{"formula": "orthorhombic Th2Se5", "sg": "Pbcn", "xc": "r²SCAN", "volume per atom [Å³ per atom]": 24.7, "experiment": "volume 24.07 Å³/atom (diffraction)"}